[PBE] dolomite (CaMgC2O6) (remark: doubtful): hole effective mass mh* harmonically averaged over directions = 4.183 mₑ
[r2SCAN] CsLaTa2O7 [P4/mmm]: shear modulus = 48 GPa, Young's modulus = 122 GPa
[WC] ordered Ga0.5In0.5N [P-4m2] (remark: doubtful: the gap is so narrow that the bands may be inverted): hole effective mass mh* harmonically averaged over directions = 0.104 mₑ
[PBE] NbRh2 [Pnma], (1 0 0) face: surface energy σ = 2.26 J/m²
[r2SCAN] Ga2Si4O11 [P-1]: E_f = -2.67 eV atom⁻¹
[r2SCAN] GeV5O12 [Cmmm]: maximum local magnetic moment = 0.90 μB, volume magnetization μ0M = 0.33 T, magnitude of the spin polarization at the Fermi level = 100 %, energy of the lowest non-ferromagnetic order relative to the ferromagnetic state = 25 meV per magnetic atom
[PET-OMat-S+D3(BJ) (machine-learned potential)] zinc blende gallium phosphide, (1 1 0) face, 5.8 Å film: surface energy σ = 1.06 J/m²; vs experimental value: surface energy 1.9 J/m² (zinc-blende, (110) face)
[r2SCAN] Li5Ir2AlSi2 [R-3m], element: Al: average Al 2p3/2 screening shift = 0.43 eV
[PET-OMAD-S (machine-learned potential)] LiCu3 [Pm-3m]: E_f = 0.00 eV atom⁻¹
[r2SCAN with the coupling to phonons] anti-NiAs-type MoH: r2SCAN Sommerfeld coefficient = 2.80 mJ/(mol K²)
[LDA] AlB2-type ZrB2 [P6/mmm] (remark: doubtful: it includes the strain energy of another functional's geometry): E_f = -1.15 eV atom⁻¹; vs experimental value: formation enthalpy -73.8 kcal/mol (298 K)
[r2SCAN+rVV10] BeP2O6 [I41/a]: volumetric mass density = 2.20 g/cm3, energy above the convex hull of competing phases = 44 meV/atom, E_coh per atom = 5.61 eV atom⁻¹
[PBE] hcp magnesium: V/N = 22.8 Å³/atom; vs experimental value: volume 23.24 Å³/atom (diffraction)
[r2SCAN] ThUC2 [R-3m]: E_f = -0.36 eV atom⁻¹
[PBE] ordered Nb0.5Ta0.5Mo [Fm-3m], on the lattice of NbWMo2: density of states N(E) averaged over approximately EF ± 0.2 eV = 0.594 states/eV per atom
[SevenNet-0 (machine-learned potential)] HfMoCN [R3m]: single-crystal elastic constant C11 = 218.8 GPa, single-crystal elastic constant C12 = 197.9 GPa, single-crystal elastic constant C13 = 157.2 GPa, single-crystal elastic constant C33 = 253.9 GPa, single-crystal elastic constant C44 = 11.41 GPa
[r2SCAN] LiCrMoCl7 [P2/c]: V/N = 27.2 Å³/atom
[PBE] Mn2S7 [C2]: volumetric mass density = 2.25 g/cm3, energy above the convex hull of competing phases = 26 meV/atom, E_coh per atom = 3.61 eV atom⁻¹
[r2SCAN] Na5Hf2F13 [C2/m]: optical dielectric constant = 2.02, wavenumber of the softest optical phonon = 53 cm-1, top of the phonon spectrum at Γ with the LO–TO correction applied = 596 cm-1, refractive index for light polarised along the slowest principal axis = 1.43, max. principal BEC of Hf = 4.41 e
[PBEsol] BaCu2Se2 [I4/mmm]: E_f = -0.88 eV atom⁻¹
[HSE06] CeRuTe [F-43m]: theoretical smallest direct band-gap energy Eg,dir = 0.92 eV
[the study of a defect (r2SCAN, against HSE06's band edges)] MgAlH5 [C2221], Li on Mg's site: ΔHf of the defect at EF = E_VBM + Eg/2 in its most favorable growth limit = 1.35 eV
[HSE06] RbSb4F13 [I-4]: theoretical VBM–CBM gap = 6.07 eV
[PBE0] sodium iron trifluoride [Cmcm], spins ferromagnetic: theoretical VBM–CBM gap = 4.20 eV